{"compound": "MgIn3", "space_group": "Pm-3m", "method": "PBEsol", "lowest optical phonon at the zone centre (negative if imaginary) [cm⁻¹]": 66.17, "mean linear thermal expansion coefficient at 300 K [10⁻⁶/K]": 26.43, "mean Grüneisen parameter at 300 K": 2.111, "heat capacity at constant pressure at 300 K [J/(mol K)]": 103.96, "entropy at 298.15 K [J/(mol K)]": 196.16}
{"compound": "barium molybdate (BaMoO4)", "space_group": "I4_1/amd", "method": "PET-OMAD-S (machine-learned potential)", "lowest optical phonon at the zone centre (negative if imaginary) [cm⁻¹]": 59.82, "mean linear thermal expansion coefficient at 300 K [10⁻⁶/K]": 6.450, "mean Grüneisen parameter at 300 K": 0.591, "heat capacity at constant pressure at 300 K [J/(mol K)]": 117.78, "entropy at 298.15 K [J/(mol K)]": 160.56, "experiment": "BaMoO4 (I41/a): linear thermal expansion coefficient 8.53 10⁻⁶/K (powder, 298 to 1273 K, high-temperature X-ray diffraction), heat capacity 114.7 J/(mol K) (298 K), standard entropy 152.6 J/(mol K) (298.15 K, authors' earlier low-temperature heat capacity)"}
{"compound": "Cu2HfP2", "space_group": "P-3m1", "method": "PET-OMAD-S (machine-learned potential)", "lowest optical phonon at the zone centre (negative if imaginary) [cm⁻¹]": 102.6, "mean linear thermal expansion coefficient at 300 K [10⁻⁶/K]": 12.55, "mean Grüneisen parameter at 300 K": 2.069, "heat capacity at constant pressure at 300 K [J/(mol K)]": 115.55, "entropy at 298.15 K [J/(mol K)]": 160.65}
{"compound": "Hf3SiO8", "space_group": "P-43m", "method": "PBEsol", "lowest optical phonon at the zone centre (negative if imaginary) [cm⁻¹]": 92.82, "mean linear thermal expansion coefficient at 300 K [10⁻⁶/K]": 5.816, "mean Grüneisen parameter at 300 K": 1.543, "heat capacity at constant pressure at 300 K [J/(mol K)]": 214.2, "entropy at 298.15 K [J/(mol K)]": 202.0}
{"compound": "TaRhIr2", "space_group": "P4/mmm", "method": "PBEsol", "lowest optical phonon at the zone centre (negative if imaginary) [cm⁻¹]": 128.5, "mean linear thermal expansion coefficient at 300 K [10⁻⁶/K]": 6.181, "mean Grüneisen parameter at 300 K": 2.278, "heat capacity at constant pressure at 300 K [J/(mol K)]": 97.28, "entropy at 298.15 K [J/(mol K)]": 133.88}
{"compound": "Nb3Co", "space_group": "Pm-3n", "method": "PBEsol", "lowest optical phonon at the zone centre (negative if imaginary) [cm⁻¹]": 117.7, "mean linear thermal expansion coefficient at 300 K [10⁻⁶/K]": 6.093, "mean Grüneisen parameter at 300 K": 1.488, "heat capacity at constant pressure at 300 K [J/(mol K)]": 97.76, "entropy at 298.15 K [J/(mol K)]": 131.64}
{"compound": "GaBNP", "space_group": "Pmc21", "method": "r2SCAN", "lowest optical phonon at the zone centre (negative if imaginary) [cm⁻¹]": 137.6, "mean linear thermal expansion coefficient at 300 K [10⁻⁶/K]": 4.432, "mean Grüneisen parameter at 300 K": 0.949, "heat capacity at constant pressure at 300 K [J/(mol K)]": 67.68, "entropy at 298.15 K [J/(mol K)]": 56.80}
{"compound": "Mg3Co4Si4", "space_group": "I-43m", "method": "PBEsol", "lowest optical phonon at the zone centre (negative if imaginary) [cm⁻¹]": 94.98, "mean linear thermal expansion coefficient at 300 K [10⁻⁶/K]": 8.019, "mean Grüneisen parameter at 300 K": 1.254, "heat capacity at constant pressure at 300 K [J/(mol K)]": 244.5, "entropy at 298.15 K [J/(mol K)]": 295.2}
{"compound": "GeHfO3", "space_group": "R3m", "method": "r2SCAN", "lowest optical phonon at the zone centre (negative if imaginary) [cm⁻¹]": 168.8, "mean linear thermal expansion coefficient at 300 K [10⁻⁶/K]": 3.717, "mean Grüneisen parameter at 300 K": 0.573, "heat capacity at constant pressure at 300 K [J/(mol K)]": 99.55, "entropy at 298.15 K [J/(mol K)]": 110.80}
{"compound": "MgY3C", "space_group": "Pm-3m", "method": "r2SCAN", "lowest optical phonon at the zone centre (negative if imaginary) [cm⁻¹]": 109.0, "mean linear thermal expansion coefficient at 300 K [10⁻⁶/K]": 8.033, "mean Grüneisen parameter at 300 K": 1.040, "heat capacity at constant pressure at 300 K [J/(mol K)]": 119.55, "entropy at 298.15 K [J/(mol K)]": 165.20}
{"compound": "V2MoRu", "space_group": "Fm-3m", "method": "PET-OMAD-S (machine-learned potential)", "lowest optical phonon at the zone centre (negative if imaginary) [cm⁻¹]": 209.4, "mean linear thermal expansion coefficient at 300 K [10⁻⁶/K]": 6.361, "mean Grüneisen parameter at 300 K": 1.631, "heat capacity at constant pressure at 300 K [J/(mol K)]": 91.88, "entropy at 298.15 K [J/(mol K)]": 104.36}
{"compound": "Al4N3P", "space_group": "Cm", "method": "PET-OMAD-S (machine-learned potential)", "lowest optical phonon at the zone centre (negative if imaginary) [cm⁻¹]": 149.6, "mean linear thermal expansion coefficient at 300 K [10⁻⁶/K]": 3.457, "mean Grüneisen parameter at 300 K": 0.669, "heat capacity at constant pressure at 300 K [J/(mol K)]": 140.64, "entropy at 298.15 K [J/(mol K)]": 113.76}